First-principles data

Formula	Symmetry	Case	Theory	Remark	V/N [Å³/atom]	experimental value
BaLa2ZnTeS4	No. 140	-	r2SCAN	-	26.4	-
CaV2O6	No. 12	ε_[010] = -1%, uniaxial	PBEsol	-	14.6	-
ordered LiW2O4I1.5Br3.5	No. 2	-	r2SCAN+rVV10	-	23.1	-
Y3RhAl3Ge2	No. 189	-	r2SCAN	-	19.6	-
Mg2PdNi	No. 123	-	AM05	-	14.7	-
NaCdBr3	No. 148	-	r2SCAN+rVV10	-	28.4	-
NaLi2Nb3O6	Cm	-	r2SCAN	-	10.2	-
Mg3MnO4	Cmmm	-	MACE-MPA-0 (machine-learned potential)	not the ground state	10.3	-
VZnAlGa	No. 119	(3,3) superlattice	PET-OMAD-S (machine-learned potential)	-	14.0	-
PdAuZn	I4mm	+1.5% biaxial strain in the (001) plane	PBEsol	-	14.9	-
Y4Te5Se	C2/m	-	r2SCAN+rVV10	-	33.3	-
ordered Zn0.5Hg0.5Te	No. 156	-	PBE0	-	32.1	-
InGaSc5Sb7	R3m	-	PET-OMat-S (machine-learned potential)	-	35.4	-
Mg2OS	No. 122	-	HISS	-	16.2	-
ZnAm6Si2S14	No. 143	-	r2SCAN	-	21.7	-
ScTiRuIr	No. 216	-	r2SCAN	-	15.4	-
SrRh	No. 166	-	r2SCAN+rVV10	-	32.5	-
Th2Pa2O9	P-3m1	-	r2SCAN	-	14.1	-
NaLiTe	No. 62	-	r2SCAN+rVV10	-	24.1	volume 25.07 Å³/atom (diffraction)
Au2PdIn	No. 139	-	SevenNet-l3i5 (machine-learned potential)	-	18.2	-
Sr3PbCu2O6	No. 5	-	r2SCAN	-	14.6	-
LaAgMgGa4	No. 123	-	PET-OMAD-S (machine-learned potential)	-	20.5	-
ordered GaP0.25As0.25Sb0.5	No. 121	-	r2SCAN	-	25.0	-
Sn2HgZn2Te5	R3m	-	MACE-MPA-0 (machine-learned potential)	-	36.9	-
Ta2GaB	No. 194	-	r2SCAN	-	14.8	-
Ag2CdSnTe4	No. 121	-	HSE06+D3	-	32.2	-
La5Ir2Sn	No. 140	-	r2SCAN	-	29.4	-
Ca3Pd2Si2	No. 57	-	r2SCAN	-	21.6	-
PtHg	No. 123	-	vdW-DF-cx	-	17.3	volume 16.88 Å³/atom (diffraction)
Y4AsSe3	No. 221	-	r2SCAN	-	24.0	-
Ag2Cr3NbS8	No. 1	-	r2SCAN	-	20.8	-
PdTeSe	No. 31	-	optB86b-vdW	-	23.2	-